Simulation summary

formula	symmetry	functional	isochoric heat capacity C<sub>V</sub> at T = 50 K [J/(mol K)]	isochoric heat capacity C<sub>V</sub> at T = 100 K [J/(mol K)]	isochoric heat capacity C<sub>V</sub> at T = 200 K [J/(mol K)]	isochoric heat capacity C<sub>V</sub> at T = 298 K [J/(mol K)]	isochoric heat capacity C<sub>V</sub> at T = 600 K [J/(mol K)]	isochoric heat capacity C<sub>V</sub> at T = 1000 K [J/(mol K)]	experiment
magnesium molybdate (MgMoO4)	Cmcm, #63	DFT-r2SCAN	14.4	44.4	87.0	108.6	135.0	144.0	MgMoO4 (C2/m): heat capacity = 110.9 J/(mol K) (296.39 K)
As4 Cs1 F13	I-4, #82	DFT-r2SCAN	148	238	331	378	427	441	-
Br6 Na3 Sc1	P-31c, #163	r2SCAN+rVV10	114	189	231	241	247	249	-
Ca1 F6 Pd1	P-31c, #163	DFT-r2SCAN	36.8	81.6	137.6	163.2	188.8	195.2	-
YAlO3	Pnma	DFT-r2SCAN	7.5	27.0	66.5	90.0	114.0	120.5	heat capacity = 91.3 J/(mol K) (298 K, quoted from Aggarwal et al.)
ZrTa2N	P4/nmm	DFT-r2SCAN	23.2	52.8	77.6	87.6	96.4	98.4	-
2H-molybdenum diselenide (MoSe2)	P6<sub>3</sub>/mmc, #194	r2SCAN+rVV10	14.4	39.3	61.8	68.4	73.2	74.1	heat capacity = 70.6 J/(mol K) (298.15 K)
Br13 Cd3 Cs7	I4/mcm, #140	r2SCAN+rVV10	396	506	554	566	570	573	-
α-sodium metavanadate (NaVO3)	-	DFT-r2SCAN	19.0	47.0	78.5	94.0	113.5	120.0	heat capacity = 100 J/(mol K) (298 K)
Sr2SiO3Cl2	I4/m	DFT-r2SCAN	44.0	93.6	138.4	159.2	184.8	193.6	-
Be5 Sc1	P6/mmm, #191	DFT-r2SCAN	3.6	21.6	70.2	102.0	135.0	144.0	-
Ba1 Cu1 In1 Se3	Cmcm, #63	r2SCAN+rVV10	71.4	118.8	140.4	145.2	148.8	149.4	-
AgBi3S5	C2/m	DFT-r2SCAN	93.6	157.5	201.6	213.3	221.4	223.2	-
Ba1 Bi2 F12	P-1, #2	r2SCAN+rVV10	92	183	276	318	357	368	-
CrNbF6	P-1	r2SCAN+U	41.6	91.2	144.0	168.0	190.4	196.0	-
B2 ScCd	-	DFT-r2SCAN	20.8	36.8	45.8	48.0	49.4	49.8	-
Mg8 Mn3 O11	R-3m, #166	r2SCAN+U	22	121	323	422	513	535	-
Cu2HgIn2S5	Cm	DFT-r2SCAN	85	149	211	230	244	248	-
O1 Sb1 Y1 Zn1	P4/nmm, #129	DFT-r2SCAN	31.6	59.2	82.4	90.8	97.2	98.8	-
tin sesquiselenide (Sn2Se3)	Cc, #9	r2SCAN+rVV10	62.0	95.5	115.5	120.0	123.5	124.5	-
Ca3Sn2S7	P63	r2SCAN+rVV10	71	163	247	274	293	296	-
H1 O5 Rb5 Si1	C2/m, #12	DFT-r2SCAN	95	161	216	244	275	286	-
potassium magnesium hydride (KMgH3)	Pm-3m, #221	DFT-r2SCAN	11.0	30.0	52.0	70.0	101.5	115.0	-
Sr2Rh5B4	Fmmm	DFT-r2SCAN	50	122	198	231	262	270	-